First-principles data

1. C₉H₂₁Bi in Pc: DFT-HSE06 computed lowest direct bandgap 4.70 eV, computed fundamental gap including spin–orbit effects 4.42 eV, computed direct gap E_g,dir with spin-orbit coupling included 4.43 eV
2. NaOsO3 in R-3: DFT-HSE06 computed lowest direct bandgap 2.46 eV, crystallographic density D_x 6.88 g/cm³; vs experimental value: NaOsO3 (Pnma): band gap 0.1 eV (extrapolated to 0 K, by optical conductivity)
3. KScSe₂ in R3̄m: DFT-HSE06 computed lowest direct bandgap 3.11 eV, computed fundamental gap including spin–orbit effects 2.18 eV, crystallographic density D_x 3.84 g/cm³, energy relative to the most stable decomposition products -120 meV atom⁻¹
4. KSbO2 in C2/c: DFT-HSE06 computed lowest direct bandgap 2.93 eV, computed fundamental gap including spin–orbit effects 2.93 eV, computed direct gap E_g,dir with spin-orbit coupling included 2.93 eV
5. 2H-MoS₂: DFT-HSE06 computed lowest direct bandgap 2.08 eV, computed fundamental gap including spin–orbit effects 1.46 eV
6. RbBe₂(BO₃)F₂ in R32: DFT-HSE06 computed lowest direct bandgap 8.16 eV; vs experimental value: optical gap 8.18 eV (UV absorption edge)
7. RbGeSbBr6 in P312: r²SCAN+rVV10 computed lowest direct bandgap 2.98 eV, computed fundamental gap including spin–orbit effects 2.74 eV
8. Li₂Sn₂TeSe₂ in R3̄m: r²SCANh computed lowest direct bandgap 1.27 eV, computed fundamental gap including spin–orbit effects 1.15 eV, crystallographic density D_x 5.08 g/cm³, energy relative to the most stable decomposition products 64 meV atom⁻¹
9. C4H7BrINS2 in Cc: DFT-HSE06 computed lowest direct bandgap 3.44 eV, computed fundamental gap including spin–orbit effects 3.38 eV, computed direct gap E_g,dir with spin-orbit coupling included 3.38 eV
10. C6H4KNO3 in P21/c: r²SCAN+rVV10 computed lowest direct bandgap 1.98 eV
11. zinc blende CuCl in F4̄3m, structure from r2SCAN relaxation: B3LYP computed lowest direct bandgap 2.71 eV; vs experimental value: band gap 3.4 eV (0 K)
12. KCuPuSe3 in Cmcm: DFT-HSE06 computed lowest direct bandgap 1.15 eV
13. ZnTaNbO₆ in P3̄1c: DFT-HSE06 computed lowest direct bandgap 4.65 eV, computed fundamental gap including spin–orbit effects 4.48 eV, computed direct gap E_g,dir with spin-orbit coupling included 4.65 eV
14. SmDyCF₂ in P3m1: DFT-HSE06 (remark: 4f levels left out) computed lowest direct bandgap 1.92 eV
15. C₈H₁₄N₂O₇S₂ in P2/c: DFT-HSE06 computed lowest direct bandgap 4.91 eV, computed fundamental gap including spin–orbit effects 4.91 eV
16. BaGeTeO₆ in P312: DFT-HSE06 computed lowest direct bandgap 5.23 eV, computed fundamental gap including spin–orbit effects 5.06 eV
17. La₂O₂(O₂) in C2/m: DFT-HSE06 computed lowest direct bandgap 4.64 eV, computed fundamental gap including spin–orbit effects 4.52 eV
18. Rb2NpF8 in I4/mmm: r²SCAN+U computed lowest direct bandgap 1.47 eV, computed fundamental gap including spin–orbit effects 1.28 eV
19. Rh₃Sn₄Sb₃O₂₀ in Cmm2: DFT (LDA) computed lowest direct bandgap 0.32 eV
20. TlPb₂LaBr₈ in P2/m: r²SCAN+rVV10 computed lowest direct bandgap 3.38 eV, computed fundamental gap including spin–orbit effects 2.46 eV
21. CrTaO₄ in I4₁md: DFT-HSE06 computed lowest direct bandgap 4.06 eV, computed fundamental gap including spin–orbit effects 4.02 eV; vs experimental value: CrTaO4 (alloy, P42/mnm): band gap 2.82 eV (UV-vis diffuse reflectance)
22. Zn₂(AsO₄)(OH) in Pnnm: DFT-HSE06 computed lowest direct bandgap 4.34 eV, computed fundamental gap including spin–orbit effects 4.18 eV
23. La₄N₂Te₃ in C2/c: r²SCAN+rVV10 computed lowest direct bandgap 1.45 eV, computed fundamental gap including spin–orbit effects 1.38 eV
24. BF3 in P-1: HSE06+D3 computed lowest direct bandgap 10.69 eV, crystallographic density D_x 1.90 g/cm³, energy relative to the most stable decomposition products -1084 meV atom⁻¹; vs experimental value: BF3 (phase not stated): density 1.87 g/cm³ (143 K, solid, relative density)
25. ReTe₂Cl₁₂ in P1̄: DFT-HSE06 computed lowest direct bandgap 2.62 eV
26. CaPbTi₂O₆ in Pmc2₁: DFT-PBEsol computed lowest direct bandgap 2.23 eV
27. K₃MnO₃Se in R3c: DFT-HSE06 computed lowest direct bandgap 2.97 eV
28. AgMn₂SnCl₈ in P2/m: DFT-HSE06 computed lowest direct bandgap 1.48 eV
29. Ba₂HfO₄ in I4/mmm: r²SCANh computed lowest direct bandgap 4.82 eV, computed fundamental gap including spin–orbit effects 4.62 eV, crystallographic density D_x 7.37 g/cm³, energy relative to the most stable decomposition products -10 meV atom⁻¹
30. MgZnGa₂AlAs₃S₂ in R3m: DFT-HSE06 computed lowest direct bandgap 1.47 eV, crystallographic density D_x 4.03 g/cm³, energy relative to the most stable decomposition products 43 meV atom⁻¹
31. In₂GaN₃ in Cmc2₁: DFT-HSE06 computed lowest direct bandgap 1.35 eV
32. K2Ag2HfS4 in C222: DFT-HSE06 computed lowest direct bandgap 3.30 eV, computed fundamental gap including spin–orbit effects 2.81 eV, computed direct gap E_g,dir with spin-orbit coupling included 3.28 eV